First-principles data

C$_{16}$H$_{20}$S$_{2}$Si$_{2}$ in P2$_{1}$/c, no. 14 was studied in r2SCAN+rVV10, where its bulk modulus equals 10 GPa. Within PET-MAD-S 1.6 (machine-learned potential), Y$_{2}$Pd$_{3}$AuZn$_{10}$ in Cm, no. 8 is found to have a maximum zone-centre phonon frequency ω$_{max}$ of the modelled cell of 219.7 cm⁻¹. La$_{2}$GaBi in Cmcm, no. 63 was studied in r2SCAN+rVV10, where its volume equals 32.8 Å^3/atom. Within r2SCAN, MgZrZn in P4/nmm is found to have a volume of 19.5 Å^3/atom. A vacancy on the N sublattice in Li$_{5}$La$_{5}$Si$_{4}$N$_{12}$ in P$\bar{4}$b2, no. 117 (crystallographic site 8i, (x, y, z) = (0.03, 0.33, 0.81)) was studied in r2SCAN with HSE06 band edges, where its FWHM at 300 K of the luminescence from electron capture by a centre of charge +2 equals 0.57 eV. Hf$_{6}$Al$_{2}$N in Fm$\bar{3}$m, no. 225 was studied in PBEsol with spin–orbit coupling, where its total e–ph coupling constant equals 0.70, its relative contribution of the three lowest phonon branches to λ equals 18 %, its SC transition temperature (Tc) equals 3.8 K, its T$_{c}$ (anisotropic) equals 3.8 K, its Tc (McMillan) equals 4.1 K and its superconducting transition temperature from the Allen–Dynes formula equals 4.3 K. Cs$_{2}$KZrOF$_{5}$ in I4mm, no. 107 was studied in SevenNet-l3i5+D3(BJ) (machine-learned potential), where its formation enthalpy equals -3.19 eV/atom. Mn$_{2}$FeGa in Imm2, no. 44 was studied in r2SCAN, where its modulus of rigidity (G) equals 70 GPa. C$_{20}$H$_{10}$O$_{4}$ in P$\bar{1}$, no. 2 was studied in r2SCAN+rVV10, where its electron band mass equals 6.10 m_e. L12 FePd$_{3}$ was studied in rVV10, where its m$_{spin}$(Fe) equals 3.30 Bohr magnetons and its m$_{spin}$(Pd) equals 0.36 Bohr magnetons. In the lab, it shows an ordered moment of 2.72 μB (Cu3Au type, for Fe, ordered state) and an ordered moment of 0.47 μB (for Pd, neutron diffraction). C on As's site in In2SbAs in P-4m2 was studied in a hydrogen-like model (on r2SCAN+rVV10's band mass) (remark: a hydrogen-like estimate), where its E$_{A}$ − E$_{V}$ equals 0.04 eV and its deepest defect level measured from the nearest band edge equals 0.04 eV. Within r2SCAN with HSE06 band edges, interstitial F in RbNa2TmF6 in R3 is found to have a FWHM at 300 K of the luminescence from electron capture by a centre of charge 0 of 0.97 eV. C$_{4}$H$_{13}$NO$_{6}$P$_{2}$Zn in P$\bar{1}$, no. 2 was studied in r2SCAN+rVV10, where its single-crystal elastic constant C44 equals 22.0 GPa, its single-crystal elastic constant C55 equals 8.1 GPa, its single-crystal elastic constant C66 equals 8.3 GPa, its single-crystal elastic constant C14 equals -8.0 GPa, its single-crystal elastic constant C15 equals 2.7 GPa and its single-crystal elastic constant C16 equals -1.1 GPa. Within r2SCAN with spin–orbit coupling, conduction electrons in ZrCuSiAs in P4/nmm, no. 129 (remark: The undoped crystal's own electrons and holes change the coefficient by 10 μV/K or more up to 10²¹ per cm³ at 300 K, up to 10²¹ at 600 K and up to 10²¹ at 900 K, and the second set's often at heavier doping and lower temperature too. Those values hang on the overlap, and on giving electrons and holes the same relaxation time. r2SCAN can close a real gap. HSE06 gives these bands no gap) is found to have a max. power factor/τ (T = 900 K) of 6.7 ×10¹⁰ W/(m K² s). Within r2SCAN, a neutral N vacancy in SrYSi4N7 in P63mc (site 6c at 0.49 0.51 0.73, N-rich) is found to have a formation energy of 4.34 eV. Tb$_{16}$FeP$_{15}$ in Im$\bar{3}$m, no. 229 was studied in r2SCAN, where its formation enthalpy equals -1.70 eV/atom.